Calculated properties

MgSr3O4 [Cmmm] by PBEsol → average high-frequency dielectric constant 3.911, mean long-wavelength refractive index 1.978
MoZrTi2Se8 [C2/m], ultrathin sheet, 2 monolayers by r2SCAN+rVV10 → average nearest-neighbor distance 2.567 Å, geometric thickness (center to center of the outermost atoms) 9.330 Å, average layer spacing d_avg 6.168 Å
BaPt2S3 [P41212] by r2SCAN → E_f -1.18 eV/atom
Hf3BSe2 [P63/mmc] by r2SCAN → phonon-limited resistivity at 300 K along the most conductive direction (r2SCAN) 15.78 μΩ·cm, r2SCAN electrical resistivity anisotropy ratio (max/min) 4.77, phonon contribution to the resistivity at 77 K (Ziman formula, r2SCAN meta-GGA) 3.05 μΩ·cm, r2SCAN phonon-limited TCR at 300 K 0.399 % per K, Drude relaxation time at 300 K 17.2 fs, unscreened plasma frequency ωp from the r²SCAN functional 3.65 eV
ZrMnBa2Se5 [Cmc21], for T = 300 K by r2SCAN+rVV10 → lattice thermal conductivity along the a axis 2.0 W/m-K, κL along b 0.80 W/m-K, lattice part of the thermal conductivity along c 0.94 W/m-K
strontium selenogallate [Cccm] by r2SCAN+rVV10 → Ga–Se nearest-neighbor distance 2.40 Å, Sr–Se nearest-neighbor distance 3.22 Å
Ti6ON2 [P-31m] by r2SCAN → CIE 1976 lightness 76, redness (a*) 0.00, CIELAB b* (+ yellow, − blue) 5, metric chroma C*ab 5
I4/m Nb5Te4(110) on Fm-3m LaN(100) by r2SCAN+rVV10 → d_min (film–substrate) 1.89 Å, interface dipole potential 1.68 eV
CdPb4S4Te [I4/m] by TASK → calculated energy band gap 1.44 eV
Pb4CaTe5 [R-3m] by HSE06 → calculated lowest direct bandgap 1.413 eV
Zr6AlC4 [Cmcm] by r2SCAN → incompressibility 169 GPa
CuAgBa2 [R3m], (11-20)-plane biaxial strain: -3% by HISS → atomic volume 38.9 Å3/atom
(110)-oriented Nb2Tl4S11 surface [P-1], TlS3-terminated, with Tl beneath by r2SCAN+rVV10 → E_surf 0.21 J/m²
Ta2Ni9Al [P4/mmm] by r2SCAN → interband contribution to ε2 at 0.5 eV 18, interband contribution to ε2 at 0.75 eV 27, interband contribution to ε2 at 1 eV 38, interband contribution to ε2 at 1.25 eV 40, interband contribution to ε2 at 1.5 eV 55, interband contribution to ε2 at 2 eV 33
K2PdF6 [P-3m1] by r2SCAN → αe 11.8, mean polar LO phonon energy 29 meV
1L antimonene contacted by Nb2CS2 by r2SCAN+rVV10 with HSE06 band edges (remark: this method failed a lab check: a barrier's change between two contacts, against spectra) → electron Schottky barrier 1.60 eV, hole Schottky barrier -0.128 eV
Ga3AlP2As2 [R3m] by r2SCAN → lattice parameter a 3.934 Å, cell length c 38.54 Å, calculated density 4.319 g/cm³, average nearest-neighbor distance 2.392 Å, shortest Al–neighbor distance in the first coordination shell 2.370 Å, longest Al bond length in the first coordination shell 2.425 Å
CaAcAgTe3 [P21/m], Ca on Ac's site, in the growth that favours it most by r2SCAN+rVV10 with HSE06 band edges → defect formation energy E^f for a mid-gap Fermi level 0.36 eV
ZrMgN2 [R-3m], n-type carriers by r2SCAN + spin-orbit coupling → Seebeck coefficient α for a doping density of 1e+18/cm³ at 300 K -493 uV/K, Seebeck coefficient α for a doping density of 1e+19/cm³ at 300 K -298 uV/K, Seebeck coefficient α for a doping density of 1e+20/cm³ at 300 K -124 uV/K, Seebeck coefficient α for a doping density of 1e+21/cm³ at 300 K -32 uV/K
C12H10Cu2N4O8 [P21/c] by r2SCAN+rVV10 → 11 component of the elastic stiffness tensor in Voigt notation 24.4 GPa, 12 component of the elastic stiffness tensor in Voigt notation 8.5 GPa, 13 component of the elastic stiffness tensor in Voigt notation 10.0 GPa, 22 component of the elastic stiffness tensor in Voigt notation 36.2 GPa, 23 component of the elastic stiffness tensor in Voigt notation 17.5 GPa, 33 component of the elastic stiffness tensor in Voigt notation 38.3 GPa
erbium pyrogermanate [P41212], Ge_i, growth conditions giving the lowest defect formation energy by r2SCAN with HSE06 band edges (remark: further charges may be stable) → defect formation energy of the +4 charge state for EF at the valence band edge -7.65 eV, defect formation energy of the +3 charge state for EF at the valence band edge -4.95 eV, defect formation energy of the +2 charge state for EF at the valence band edge -2.75 eV, defect formation energy of the 0 charge state for EF at the valence band edge 4.79 eV
CALYO [Pnma], site: Ca by an estimate of Ce³⁺'s light (PBEsol ΔSCF and a learned potential's force constants) → estimated Stokes shift for trivalent cerium 0.38 eV, estimated FWHM of each of the two Ce³⁺ emission bands at 300 K 257 meV
Al7Mg12Ca2 [P-3] by r2SCAN → interband contribution to ε2 at 3 eV 8.7, interband contribution to ε2 at 5 eV 1.7
Er2LaK3Se6 [C2/m] by r2SCAN+rVV10 (remark: 4f levels left out) → distance to the convex hull 9 meV atom⁻¹, calculated density 5.05 g/cm³